DFT results

* orthorhombic BiSn2Nb (Pbcm, orthorhombic): r2SCAN+rVV10 average volume per atom 24.7 Å³/atom
* monoclinic AlIn3K4P4 (Pm, monoclinic), bands: hse06, direction: fastest, kelvin: 300, field: 100, length: 50: ensemble Monte Carlo (on r2SCAN's valleys corrected by HSE06) (remark: with couplings borrowed from higher states, with the atoms held under strain) electron mobility parallel to the electric field (Monte Carlo) 160 cm²/Vs
* Rb2MnCl2F2 (I4/mmm): HSE calculated minimum direct band gap 5.80 eV
* monoclinic Tc2CaBa2N6 (C2/m, monoclinic): r2SCAN shifted to the HSE06 gap direct absorption onset at α = 1 μm⁻¹ 2.89 eV, calculated E_onset − Eg 0.21 eV, direct absorption onset at α = 10 μm⁻¹ 3.50 eV, α_direct at λ = 589 nm 0.00 per μm, limiting efficiency of a 0.5-micrometre-thick solar cell based on the direct absorption spectrum 5.4 %
* D019 Mn3Ge, +2.4% (0001) biaxial strain: GGA-PBEsol min. optical phonon freq. at Γ (imag. as negative) 117.7 1/cm
* monoclinic ScTaO4(110) on a cubic CdS(110) substrate: r2SCAN+rVV10 with HSE06 band edges valence-band offset (ScTaO4 minus CdS) -1.80 eV, conduction-band offset (ScTaO4 minus CdS) 1.88 eV
* monoclinic Ga3TlNa2I6 (C2/m, monoclinic): r2SCAN+rVV10 Na-site Vzz -0.20 ×10²¹ V/m², asymmetry parameter of the electric field gradient at Na 0.07, magnitude of e²qQ/h at the Na site 0.513 MHz, highest pure quadrupole resonance frequency of sodium 0.256 MHz, Tl-site Vzz 4.85 ×10²¹ V/m², asymmetry parameter of the electric field gradient at Tl 0.65
* mixed-valence perovskite AuCsCl3: B3LYP calculated bandgap energy 2.25 eV
* Y3GaS6 (Cmc21), Si on Ga's site: r2SCAN with HSE06 band edges (−1/+1) transition level above the valence band 2.71 eV, (−1/+1) transition level below the conduction band 0.38 eV
* skutterudite Os4ThP12: HSE calculated bandgap energy 0.71 eV
* ZnInGaO4 (R3m), Ge on In's site: HSE (0/+1) donor level above the valence band 3.00 eV, (0/+1) donor level below the conduction band 0.03 eV
* zinc-blende boron nitride, magnesium–sulfur defect pair (Mg_B–S_N): HSE (remark: shallow levels aren't counted) highest stable charge state q_max 1 e, most negative stable charge state 0 e
* monoclinic CdCu2Te3O8Cl2 (P2/c, monoclinic): r2SCAN+U+rVV10 unsigned on-site spin magnetic moment (Cu, w/ SOC) 0.70 μB
* cubic InPd (Pm-3m, cubic), +1.6% strain applied along the [110] axis: HSE calculated bandgap energy 0.00 eV; vs measured: unstrained InPd (B2, Pm-3m): band gap 0 eV (a metal, no gap)
* tetragonal VCa2O4 (I-42d, tetragonal): r2SCAN+U high-frequency edge of the phonon DOS 787 1/cm, frequency of the highest longitudinal optical (LO) mode at the Γ point 787 1/cm, ⟨ωph⟩ 343 1/cm, Debye temperature θD from the average phonon frequency 658 K, largest phonon band gap 115 1/cm, zero-point vibrational energy (ZPVE) 63.8 meV atom⁻¹
* LaRu2 on top of InGaP2(110): r2SCAN with HSE06 band edges (remark: this method failed its lab check) n-type Schottky barrier 0.70 eV, p-type Schottky barrier 1.03 eV
* Zr3Ti2 (C2/c): r²SCAN interband imaginary permittivity ε″ at 3 eV 17, interband imaginary permittivity ε″ at 5 eV 7.7
* monoclinic barium monoferrite (P21, monoclinic): r2SCAN+U average volume per atom 16.3 Å³/atom; vs measured: BaFe2O4 (Cmc21): volume 15.40 Å³/atom (diffraction)
* CaGeO3 perovskite (Pnma), N on O's site, site 8d at 0.21 0.54 0.71: HSE (0/+1) donor level above the valence band 1.35 eV, (0/+1) donor level below the conduction band 2.53 eV, (−1/0) acceptor level above the valence band 2.21 eV, (−1/0) acceptor level below the conduction band 1.67 eV
* TiCuGa2 (Cmcm): HSE12 average volume per atom 14.8 Å³/atom
* orthorhombic PtV2Ti (Ama2, orthorhombic): r²SCAN elastic tensor component C44 111 GPa, elastic tensor component C55 97.3 GPa, elastic tensor component C66 95.7 GPa
* trigonal UK2Br6 (P-31m, trigonal): r2SCAN+rVV10 spin splitting between the valence band edges 1.57 eV, absolute difference between majority- and minority-spin CBM energies 0.88 eV
* BaWF7 (P21/m): r2SCAN+U number of electrons in occupied 5p states per Ba atom 6.0, centre of gravity of the occupied Ba 5p states with respect to the top of the valence band -11.49 eV, number of electrons in occupied 5d states per W atom 2.9, centre of gravity of the occupied W 5d states with respect to the top of the valence band -5.76 eV, number of electrons in occupied 2p states per F atom 5.6, centre of gravity of the occupied F 2p states with respect to the top of the valence band -4.87 eV
* tetragonal Zn2Rh4ZrGe (P4/mmm, tetragonal): r²SCAN plasma energy ħω_p 3.22 eV, rms Fermi velocity ⟨v_F²⟩^(1/2) 5.38 ×10⁵ m/s, bulk resistivity × electron mean free path 27.6 ×10⁻¹⁶ Ω m², ħω_p,min 2.89 eV, Drude plasma energy (maximum over directions) 3.78 eV, ρλ along the most favorable axis 17.5 ×10⁻¹⁶ Ω m²
* orthorhombic Ru3O8 (Pmna, orthorhombic): r²SCAN (remark: the magnetic order is undecided) maximum local magnetic moment 0.60 μB, μ0M 0.00 T, abs((N_↑ − N_↓)/(N_↑ + N_↓)) at EF 0.00 %, energetic preference for ferromagnetism over the lowest-lying alternative ordering -3 meV per magnetic atom
* rhombohedral Ag3Pd4 (R-3m, rhombohedral): r²SCAN calculated bandgap energy 0.00 eV
* tetragonal europium(III) vanadate (I41/a, tetragonal): r2SCAN and HSE06 wavenumber of the highest-lying longitudinal polar phonon 953 1/cm
* Hf2N2Se (P63/mmc): GGA-PBEsol average volume per atom 14.7 Å³/atom
* Cu3Au-type HfIr3(111)/trigonal HfS2(0001) contact: r2SCAN+rVV10 with HSE06 band edges (remark: this method failed a lab check: a barrier's change between two metals on one substrate) n-type Schottky barrier 0.24 eV, p-type Schottky barrier 1.61 eV
* triclinic OsCdAc2O8 (P-1, triclinic): r²SCAN valence-band separation Ev1 − Ev2 0.08 eV
* monoclinic TiCr2Na3Se6 (C2/m, monoclinic): r²SCAN electron band mass 1.40 m_0
* rhombohedral Pb2Cd3STe4 (R3m, rhombohedral): PET-OMAD-S (machine-learned potential) E_form -0.27 eV/atom